Simulation summary

Crystal & Symmetry & Case & Theory & Remark & Result & experiment \\
\hline
NaSrIrH6 & F-43m & - & mBEEF & - & calculated smallest direct gap 3.916 eV & - \\
Li$_2$HAsS$_4$ & P1 & - & B3LYP & - & calculated smallest direct gap 3.503 eV & - \\
ordered Mg$_{0.25}$Zn$_{0.75}$O & I$\bar{4}$2m & +1% strain along [100], no Poisson relaxation & LDA & - & calculated smallest direct gap 1.417 eV & Mg0.25Zn0.75O (alloy, P63mc): band gap = 3.83 eV (film, optical absorption) \\
chalcostibite CuSbS2 & Pnma & -1.5% biaxial strain in the (001) plane & r2SCAN0 & - & calculated smallest direct gap 2.535 eV & unstrained CuSbS2 (Pnma): smallest direct gap = 1.45 eV (powder, diffuse reflectance) \\
CdSnF$_6$ & P312 & - & r2SCAN & - & calculated smallest direct gap 5.051 eV & - \\
ordered Sc$_{0.75}$In$_{0.25}$N & I4/mmm & uniaxial [001] strain of -2% & PBEsol & - & calculated smallest direct gap 0.588 eV & - \\
Pb$_2$ZnSn$_3$Se$_6$ & C2/m & using the Pb$_2$CdSn$_3$Se$_6$ cell parameters & rSCAN & - & calculated smallest direct gap 0.757 eV & - \\
Ti$_2$SnPtS$_8$ & P2/m & biaxially strained by +1% in the (001) plane, cell otherwise fixed & HSE06+D3(BJ) & - & calculated smallest direct gap 1.185 eV & - \\
GeSnO3 & Pm-3m & - & HSE06 & - & calculated smallest direct gap 3.533 eV; median energy of the optical transitions 6.165 eV & - \\
SrCu2SiSe4 & I-42m & on the lattice of CaCu2SiSe4 & HSE06 & - & calculated smallest direct gap 2.578 eV & - \\
ordered Hg$_{0.125}$Zn$_{0.875}$S$_{0.75}$Se$_{0.25}$ & P3m1 & - & r2SCAN & - & calculated smallest direct gap 1.416 eV & - \\
MgAg$_2$TiSe$_4$ & I$\bar{4}$ & sheared by +2.25% between the [110] and [001] axes & r2SCAN & - & calculated smallest direct gap 1.692 eV & - \\
MgPb$_4$SSe$_4$ & I4/m & biaxial ε$_∥$ = +1%, (001) plane & HSE06 & doubtful: the k-points may have missed a band edge, or a crossing of bands & calculated smallest direct gap 1.540 eV & - \\
ordered Ga$_{0.25}$Al$_{0.75}$N & C2/m & - & MS2 & - & calculated smallest direct gap 3.886 eV & Ga0.25Al0.75N (alloy, wurtzite, P63mc): band gap = 5.25 eV (film, 300 K, deep-UV photoluminescence) \\
Ti3Pt2NiSi3 & P3m1 & - & HSE06 & - & calculated smallest direct gap 1.806 eV; hole mass (harmonic mean over directions) 0.842 m_e & - \\
Li$_2$SiTe$_3$ & Imm2 & using the Li$_2$GeTe$_3$ cell parameters & HSE06 & - & calculated smallest direct gap 0.885 eV & - \\
Ba2Lu2O5 & P4/mmm & - & SOGGA & - & calculated smallest direct gap 2.034 eV & - \\
CsTlTe & P3m1 & (11-20) surface, 14.9 Å film & HISS+SOC & - & calculated smallest direct gap 1.628 eV & - \\
ordered Cs$_{0.5}$Rb$_{0.5}$PbCl$_3$ & Pmn2$_1$ & - & HSE06 & - & calculated smallest direct gap 4.440 eV & - \\
baddeleyite-type TaNO & - & biaxial ε$_∥$ = -2%, (001) plane & PBEsol & - & calculated smallest direct gap 2.118 eV & unstrained TaNO (P21/c): smallest direct gap = 2.67 eV (powder, optical) \\
NaP$_3$O$_8$ & C2/m & uniaxial [001] strain of -1% & GW (G0W0 from HSE06) & - & calculated smallest direct gap 8.983 eV & - \\
HfSiO$_4$ & F$\bar{4}$3m & uniaxial [110] strain of -2.4% & DD-RSH-CAM & - & calculated smallest direct gap 9.459 eV & - \\
Bi$_2$Si$_3$O$_9$ & P6$_3$/m & under 6 GPa pressure & GW (G0W0 from HSE06) & - & calculated smallest direct gap 5.950 eV & - \\
ordered GaP$_{0.25}$As$_{0.25}$Sb$_{0.5}$ & R3m & under 6 GPa pressure & HISS & doubtful & calculated smallest direct gap 0.680 eV & - \\